(Sc₀.₁In₀.₉)₂Si₂O₇ (C2/m, monoclinic), statistically disordered mixed crystal; r²SCAN; volume per atom 12 Å^3/atom
TlBaTaS4 (Pnma); r2SCAN+rVV10; volume per atom 29 Å^3/atom
triclinic C₁₅H₁₁Cl₂NOS (P1̄, triclinic); r2SCAN+rVV10; volume per atom 11 Å^3/atom
tetragonal MgLa₂Cu₃Al₄ (P4̄m2, tetragonal), -1.2% biaxial strain in the (100) plane; PET-OMat-S (machine-learned potential); volume per atom 20 Å^3/atom
tetragonal ScPt₆Ag (P4/mmm, tetragonal); HSE06; volume per atom 16 Å^3/atom
Ag2ZnSiO4 (Pc); r2SCANh; volume per atom 13 Å^3/atom; vs measured: volume = 12.98 Å³/atom (diffraction)
SiO2 (I-42d); WC; volume per atom 14 Å^3/atom; vs measured: SiO2 (P3121): volume = 12.58 Å³/atom (diffraction)
tetragonal MoCoNi₂ (P4/mmm, tetragonal); PBEsol; volume per atom 11 Å^3/atom
monoclinic NaCa₄AlAs₄ (Cm, monoclinic); HSE06; volume per atom 27 Å^3/atom
zinc-blende SiGe; LDA; volume per atom 21 Å^3/atom
D022 TiAl₃ (I4/mmm, tetragonal); r²SCAN; volume per atom 16 Å^3/atom
Ga2Al2N3P (P3m1), at 5 GPa; r2SCAN-L; volume per atom 12 Å^3/atom
monoclinic AlBr₃ (P2₁/c, monoclinic); PBE (remark: it relaxed far from the starting structure); volume per atom 47 Å^3/atom; vs measured: volume = 33.86 Å³/atom (diffraction)
trigonal SnGe₅Se₅Te (P3m1, trigonal), at 1.5 GPa; B3LYP (remark: doubtful: it relaxed to a cell whose proportions differ from the given one's by over 8%); volume per atom 27 Å^3/atom
cubic Ni₂VGa (Fm3̄m, cubic); PET-OMat (a learned potential that was trained on PBE), at its own relaxed structure and not DFT's; volume per atom 12 Å^3/atom; vs measured: volume = 12.23 Å³/atom (diffraction)
hexagonal SrGaPO (P6₃mc, hexagonal); r²SCAN; volume per atom 20 Å^3/atom